Calculated properties

1. LaCO<sub>3</sub>F (space group P-62m): r2SCAN with spin–orbit coupling r2SCAN gap with the coupling 4.77 eV
2. MoGaInO<sub>6</sub> (space group P4<sub>2</sub>nm): r2SCAN with spin–orbit coupling r2SCAN gap with the coupling 1.43 eV
3. TlLiPo (space group P4/nmm): r2SCAN with spin–orbit coupling r2SCAN gap with the coupling 0.64 eV
4. Al<sub>3</sub>CuSe<sub>5</sub> (space group P1): r2SCAN with spin–orbit coupling r2SCAN gap with the coupling 2.13 eV
5. C<sub>17</sub>H<sub>13</sub>NO<sub>2</sub> (space group P2<sub>1</sub>): r2SCAN with spin–orbit coupling r2SCAN gap with the coupling 2.04 eV
6. InSn2Br5 (space group I4/mcm): r2SCAN with spin–orbit coupling r2SCAN gap with the coupling 2.32 eV
7. InAgGeO<sub>4</sub> (space group I-4): r2SCAN with spin–orbit coupling r2SCAN gap with the coupling 0.95 eV
8. Ba3PbCl4F4 (space group P4mm): r2SCAN with spin–orbit coupling r2SCAN gap with the coupling 4.26 eV
9. C<sub>14</sub>H<sub>15</sub>O<sub>22</sub>S<sub>4</sub>Sc<sub>3</sub> (space group P-1): r2SCAN with spin–orbit coupling r2SCAN gap with the coupling 3.76 eV
10. K2BaCdBiSb (space group Pmc21): r2SCAN with spin–orbit coupling r2SCAN gap with the coupling 0.00 eV
11. AgRb<sub>5</sub>P<sub>2</sub> (space group P6<sub>3</sub>/mmc): r2SCAN with spin–orbit coupling r2SCAN gap with the coupling 0.55 eV
12. AuPF<sub>6</sub> (space group Fm-3m): r2SCAN with spin–orbit coupling r2SCAN gap with the coupling 1.46 eV
13. SnF<sub>4</sub> (space group I4<sub>1</sub>/a): r2SCAN with spin–orbit coupling r2SCAN gap with the coupling 4.38 eV
14. CsCaInCl6 (space group P312): r2SCAN with spin–orbit coupling r2SCAN gap with the coupling 4.53 eV
15. KZn(BH4)Cl2 (space group P21/m): r2SCAN with spin–orbit coupling r2SCAN gap with the coupling 5.69 eV
16. Bi<sub>2</sub>MgSrBa (space group Cmc2<sub>1</sub>): r2SCAN with spin–orbit coupling r2SCAN gap with the coupling 0.27 eV
17. CrPdRb<sub>2</sub>S<sub>4</sub> (space group Fddd): r2SCAN with spin–orbit coupling r2SCAN gap with the coupling 0.40 eV
18. Na2PdBr6 (space group P21/c): r2SCAN with spin–orbit coupling r2SCAN gap with the coupling 1.12 eV
19. CdCaNa<sub>2</sub>F<sub>6</sub> (space group P2<sub>1</sub>/c): r2SCAN with spin–orbit coupling r2SCAN gap with the coupling 5.58 eV
20. Cu2InVS4 (space group Ama2): r2SCAN with spin–orbit coupling r2SCAN gap with the coupling 1.25 eV
21. K<sub>3</sub>Mo<sub>4</sub>O<sub>13</sub>F·3H<sub>2</sub>O (space group P-1): r2SCAN with spin–orbit coupling r2SCAN gap with the coupling 3.65 eV
22. KBaAuS2 (space group P2/c): r2SCAN with spin–orbit coupling r2SCAN gap with the coupling 2.43 eV
23. C<sub>10</sub>H<sub>6</sub>O<sub>4</sub>N<sub>4</sub> (space group Fmmm): r2SCAN with spin–orbit coupling r2SCAN gap with the coupling 2.14 eV
24. TlTaP<sub>2</sub>O<sub>8</sub> (space group P-3m1): r2SCAN with spin–orbit coupling r2SCAN gap with the coupling 3.59 eV
25. BaS2 (space group C2/c): r2SCAN with spin–orbit coupling r2SCAN gap with the coupling 1.94 eV [experiment: BaS2 (C2/c): band gap 2.72 eV (nanostructure, diffuse reflectance)]
26. NH<sub>8</sub>LiP<sub>2</sub>O<sub>8</sub> (space group P2<sub>1</sub>/c): r2SCAN with spin–orbit coupling r2SCAN gap with the coupling 6.31 eV
27. TaOBr<sub>2</sub>Cl (space group C2/m): r2SCAN with spin–orbit coupling r2SCAN gap with the coupling 2.59 eV
28. SnRb<sub>2</sub>Te<sub>2</sub>Se (space group P-1): r2SCAN with spin–orbit coupling r2SCAN gap with the coupling 1.68 eV
29. Rb2Cd2PdBr8 (space group C2/m): r2SCAN with spin–orbit coupling r2SCAN gap with the coupling 1.74 eV
30. C32H34B2N4O4 (space group P-1): r2SCAN with spin–orbit coupling r2SCAN gap with the coupling 1.03 eV
31. PdBa<sub>2</sub>H<sub>6</sub> (space group Cmce): r2SCAN with spin–orbit coupling r2SCAN gap with the coupling 1.80 eV
32. AgYBaTe<sub>3</sub> (space group Cmcm): r2SCAN with spin–orbit coupling r2SCAN gap with the coupling 0.82 eV